First-principles data

[PET-OMAD-S (machine-learned potential)] Ca2PI in No. 166: lowest optical phonon at the zone centre (negative if imaginary) = 68.02 cm⁻¹, mean linear thermal expansion coefficient at 300 K = 23.26 10⁻⁶/K, thermal expansion coefficient across the c axis at 300 K = 10.19 10⁻⁶/K, thermal expansion coefficient along the c axis at 300 K = 49.39 10⁻⁶/K, mean Grüneisen parameter at 300 K = 1.695, heat capacity at constant pressure at 300 K = 97.80 J/(mol K)
[PBEsol] InP in No. 136: lowest optical phonon at the zone centre (negative if imaginary) = 18.15 cm⁻¹, mean linear thermal expansion coefficient at 300 K = 3.857 10⁻⁶/K, mean Grüneisen parameter at 300 K = 0.497, heat capacity at constant pressure at 300 K = 45.46 J/(mol K), entropy at 298.15 K = 65.88 J/(mol K) [observed: InP (F-43m): linear thermal expansion coefficient = 4.5 10⁻⁶/K (300 K), Grüneisen parameter = 0.6 (high-temperature value, thermal expansion), standard entropy = 59.8 J/(mol K) (298.15 K, evaluated compilation); InP (zincblende, F-43m): heat capacity = 45.2 J/(mol K) (300 K)]
[PBEsol] Hf2SnGeO8 in Cmmm: lowest optical phonon at the zone centre (negative if imaginary) = 81.85 cm⁻¹, mean electronic relative permittivity = 4.610, mean linear thermal expansion coefficient at 300 K = 3.593 10⁻⁶/K, mean Grüneisen parameter at 300 K = 0.854, heat capacity at constant pressure at 300 K = 226.9 J/(mol K), entropy at 298.15 K = 219.5 J/(mol K)
[r2SCAN] Cu3Pt in Pm-3m: lowest optical phonon at the zone centre (negative if imaginary) = 141.5 cm⁻¹, mean linear thermal expansion coefficient at 300 K = 12.06 10⁻⁶/K, mean Grüneisen parameter at 300 K = 2.159, heat capacity at constant pressure at 300 K = 98.04 J/(mol K), entropy at 298.15 K = 137.60 J/(mol K)
[r2SCAN] PtPdSi in F-43m: lowest optical phonon at the zone centre (negative if imaginary) = 178.8 cm⁻¹, mean linear thermal expansion coefficient at 300 K = 8.833 10⁻⁶/K, mean Grüneisen parameter at 300 K = 2.146, heat capacity at constant pressure at 300 K = 70.59 J/(mol K), entropy at 298.15 K = 94.62 J/(mol K)
[r2SCAN] AgPt in No. 187: lowest optical phonon at the zone centre (negative if imaginary) = 60.10 cm⁻¹, mean linear thermal expansion coefficient at 300 K = 12.10 10⁻⁶/K, thermal expansion coefficient across the c axis at 300 K = 10.20 10⁻⁶/K, thermal expansion coefficient along the c axis at 300 K = 15.88 10⁻⁶/K, mean Grüneisen parameter at 300 K = 2.581, heat capacity at constant pressure at 300 K = 50.36 J/(mol K)
[PET-OMAD-S (machine-learned potential)] SiO2 in No. 20, 4 GPa: lowest optical phonon at the zone centre (negative if imaginary) = 55.15 cm⁻¹, mean linear thermal expansion coefficient at 300 K = 10.13 10⁻⁶/K, mean Grüneisen parameter at 300 K = 0.565, heat capacity at constant pressure at 300 K = 45.03 J/(mol K), entropy at 298.15 K = 44.67 J/(mol K) [observed: SiO2 (amorphous) at ambient pressure: linear thermal expansion coefficient = 0.5 10⁻⁶/K (298 K); SiO2 (phase not stated) at ambient pressure: standard entropy = 41.8 J/(mol K) (298 K); SiO2 (quartz, P3121) at ambient pressure: Grüneisen parameter = 0.667; SiO2 (α-tridymite) at ambient pressure: heat capacity = 44.6 J/(mol K)]
[r2SCAN] AlLuO3 in No. 11: lowest optical phonon at the zone centre (negative if imaginary) = 86.90 cm⁻¹, mean linear thermal expansion coefficient at 300 K = 3.817 10⁻⁶/K, mean Grüneisen parameter at 300 K = 0.774, heat capacity at constant pressure at 300 K = 89.95 J/(mol K), entropy at 298.15 K = 85.80 J/(mol K)
[PET-OMAD-S (machine-learned potential)] Cu2ZnSiSe4 in I-42m: lowest optical phonon at the zone centre (negative if imaginary) = 64.31 cm⁻¹, mean linear thermal expansion coefficient at 300 K = 7.510 10⁻⁶/K, mean Grüneisen parameter at 300 K = 0.861, heat capacity at constant pressure at 300 K = 186.72 J/(mol K), entropy at 298.15 K = 279.36 J/(mol K)
[PBEsol] Hf3CdN4 in No. 221: lowest optical phonon at the zone centre (negative if imaginary) = 107.9 cm⁻¹, mean linear thermal expansion coefficient at 300 K = 6.909 10⁻⁶/K, mean Grüneisen parameter at 300 K = 1.879, heat capacity at constant pressure at 300 K = 163.04 J/(mol K), entropy at 298.15 K = 183.84 J/(mol K)
[PET-OMAD-S (machine-learned potential)] PdPtZr2Si2 in No. 31: lowest optical phonon at the zone centre (negative if imaginary) = 91.51 cm⁻¹, mean linear thermal expansion coefficient at 300 K = 8.766 10⁻⁶/K, mean Grüneisen parameter at 300 K = 1.883, heat capacity at constant pressure at 300 K = 137.76 J/(mol K), entropy at 298.15 K = 173.46 J/(mol K)
[PBEsol] Be2MgS3 in No. 9: lowest optical phonon at the zone centre (negative if imaginary) = 112.4 cm⁻¹, mean linear thermal expansion coefficient at 300 K = 5.742 10⁻⁶/K, mean Grüneisen parameter at 300 K = 0.706, heat capacity at constant pressure at 300 K = 118.26 J/(mol K), entropy at 298.15 K = 113.16 J/(mol K)
[r2SCAN] ZrTe4 in No. 124: lowest optical phonon at the zone centre (negative if imaginary) = 57.38 cm⁻¹, mean linear thermal expansion coefficient at 300 K = 12.50 10⁻⁶/K, mean Grüneisen parameter at 300 K = 0.832, heat capacity at constant pressure at 300 K = 123.15 J/(mol K), entropy at 298.15 K = 214.60 J/(mol K)
[PET-OMAD-S (machine-learned potential)] CaBa2Te3 in No. 164: lowest optical phonon at the zone centre (negative if imaginary) = 58.73 cm⁻¹, mean linear thermal expansion coefficient at 300 K = 17.70 10⁻⁶/K, thermal expansion coefficient across the c axis at 300 K = 12.53 10⁻⁶/K, thermal expansion coefficient along the c axis at 300 K = 28.04 10⁻⁶/K, mean Grüneisen parameter at 300 K = 1.660, heat capacity at constant pressure at 300 K = 150.78 J/(mol K)
[PBEsol] FeB-type CuLa: lowest optical phonon at the zone centre (negative if imaginary) = 42.75 cm⁻¹, mean linear thermal expansion coefficient at 300 K = 13.96 10⁻⁶/K, mean Grüneisen parameter at 300 K = 1.293, heat capacity at constant pressure at 300 K = 50.78 J/(mol K), entropy at 298.15 K = 92.52 J/(mol K)
[r2SCAN] Al2MgGeN4 in No. 121: lowest optical phonon at the zone centre (negative if imaginary) = 294.0 cm⁻¹, mean linear thermal expansion coefficient at 300 K = 3.266 10⁻⁶/K, mean Grüneisen parameter at 300 K = 0.779, heat capacity at constant pressure at 300 K = 127.52 J/(mol K), entropy at 298.15 K = 94.24 J/(mol K)
[PBEsol] ScBe5 in No. 191: lowest optical phonon at the zone centre (negative if imaginary) = 261.5 cm⁻¹, mean linear thermal expansion coefficient at 300 K = 9.928 10⁻⁶/K, thermal expansion coefficient across the c axis at 300 K = 10.48 10⁻⁶/K, thermal expansion coefficient along the c axis at 300 K = 8.833 10⁻⁶/K, mean Grüneisen parameter at 300 K = 1.172, heat capacity at constant pressure at 300 K = 105.78 J/(mol K)
[r2SCAN] SnCd2Mg in No. 123: lowest optical phonon at the zone centre (negative if imaginary) = 59.94 cm⁻¹, mean linear thermal expansion coefficient at 300 K = 28.21 10⁻⁶/K, mean Grüneisen parameter at 300 K = 2.488, heat capacity at constant pressure at 300 K = 104.92 J/(mol K), entropy at 298.15 K = 193.92 J/(mol K)
[PET-OMAD-S (machine-learned potential)] γ-MgH2 in Pbcn, started as Pca21: lowest optical phonon at the zone centre (negative if imaginary) = 177.8 cm⁻¹, mean linear thermal expansion coefficient at 300 K = 7.141 10⁻⁶/K, mean Grüneisen parameter at 300 K = 0.535, heat capacity at constant pressure at 300 K = 35.61 J/(mol K), entropy at 298.15 K = 31.80 J/(mol K) [observed: MgH2 (P42/mnm): heat capacity = 35.4 J/(mol K) (single crystal, 298 K), standard entropy = 31.1 J/(mol K) (single crystal, 298 K)]
[PET-OMAD-S (machine-learned potential)] half-Heusler BiNiSc: lowest optical phonon at the zone centre (negative if imaginary) = 175.2 cm⁻¹, mean linear thermal expansion coefficient at 300 K = 11.27 10⁻⁶/K, mean Grüneisen parameter at 300 K = 1.583, heat capacity at constant pressure at 300 K = 71.88 J/(mol K), entropy at 298.15 K = 102.12 J/(mol K)
[PET-OMAD-S (machine-learned potential)] Al2NiTi in No. 63: lowest optical phonon at the zone centre (negative if imaginary) = 143.4 cm⁻¹, mean linear thermal expansion coefficient at 300 K = 10.51 10⁻⁶/K, mean Grüneisen parameter at 300 K = 1.573, heat capacity at constant pressure at 300 K = 89.28 J/(mol K), entropy at 298.15 K = 96.36 J/(mol K)
[PET-OMAD-S (machine-learned potential)] Ag2SrBaP2 in No. 164: lowest optical phonon at the zone centre (negative if imaginary) = 76.29 cm⁻¹, mean linear thermal expansion coefficient at 300 K = 15.03 10⁻⁶/K, thermal expansion coefficient across the c axis at 300 K = 17.95 10⁻⁶/K, thermal expansion coefficient along the c axis at 300 K = 9.185 10⁻⁶/K, mean Grüneisen parameter at 300 K = 1.471, heat capacity at constant pressure at 300 K = 145.98 J/(mol K)
[r2SCAN] MnTa3 in No. 123: lowest optical phonon at the zone centre (negative if imaginary) = 126.8 cm⁻¹, mean linear thermal expansion coefficient at 300 K = 6.966 10⁻⁶/K, mean Grüneisen parameter at 300 K = 1.802, heat capacity at constant pressure at 300 K = 98.60 J/(mol K), entropy at 298.15 K = 141.36 J/(mol K)
[PBEsol] Mg3NF3 in No. 221: lowest optical phonon at the zone centre (negative if imaginary) = 191.8 cm⁻¹, mean linear thermal expansion coefficient at 300 K = 13.01 10⁻⁶/K, mean Grüneisen parameter at 300 K = 1.446, heat capacity at constant pressure at 300 K = 142.52 J/(mol K), entropy at 298.15 K = 129.36 J/(mol K)